{"formula": "RbTlB₂Cl₈", "sg": "P3̄, No. 147", "xc": "r2SCAN+rVV10", "electric field gradient (EFG) V_zz at boron nuclei [×10²¹ V/m²]": -0.124, "B-site field-gradient asymmetry parameter": 0.00, "unsigned quadrupole coupling constant (QCC) of B [MHz]": 0.122, "highest nuclear quadrupole resonance frequency of boron [MHz]": 0.061}
{"formula": "Sc₃TeSe", "sg": "P2₁/m, No. 11", "xc": "DFT (r2SCAN)", "smallest interatomic separation [Å]": 2.697}
{"formula": "CoPd₃Cu intermetallic", "sg": "C2/m, No. 12", "xc": "DFT (r2SCAN)", "relative change in magnetic moment per unit volumetric strain, (dM/M)/(dV/V)": -0.06, "inverse volume compressibility [GPa]": 172}
{"formula": "RhPt₂Cu₈ intermetallic", "sg": "C2/m, No. 12", "xc": "DFT (PBEsol)", "density of electronic states g(E) within roughly 0.4 eV on either side of the Fermi level [states/eV per atom]": 0.566}
{"formula": "ZrSe2", "sg": "R3m", "xc": "hybrid DFT (HSE06)", "calculated bandgap energy [eV]": 0.58, "measured": "ZrSe2 (P-3m1): band gap 1.18 eV"}
{"formula": "AgMoBrCl₆", "sg": "P1, No. 1", "xc": "hybrid DFT (HSE06)", "calculated minimum direct band gap [eV]": 0.88, "calculated E_gap with SO coupling [eV]": 0.75}
{"formula": "CdZrO3", "sg": "R-3", "xc": "LDA+U", "remark": "doubtful", "harmonic average of the effective mass of holes over crystal directions [m_e]": 1.724}
{"formula": "Sc₁₀Ge₆C", "sg": "P3̄1m, No. 162", "case": "(101̄1) surface plane, Ge termination above Sc and Sc", "xc": "DFT (r2SCAN)", "surface formation energy [J m⁻²]": 1.46}
{"formula": "NaScP2O7", "sg": "P21/c", "xc": "DFT (r2SCAN)", "low-frequency dielectric constant": 8.1}
{"formula": "SrRhAl₄Si₂ (strontium rhodium aluminum silicide)", "sg": "P4/mmm, No. 123", "xc": "hybrid DFT (HSE06)", "formation energy [eV per atom]": -0.62}
{"formula": "Sc₈OS₃", "sg": "R3̄m, No. 166", "xc": "DFT (r2SCAN)", "atomic volume [Å³/atom]": 19.4}
{"formula": "Cu₂MgSnTe₄ (copper magnesium tin telluride)", "sg": "Pmn2₁, No. 31", "xc": "r2SCAN+rVV10", "effective hole mass parallel to a [m_e]": 0.50, "effective mass of holes in the b direction [m_e]": 0.95, "hole effective mass along [001] [m_e]": 1.2}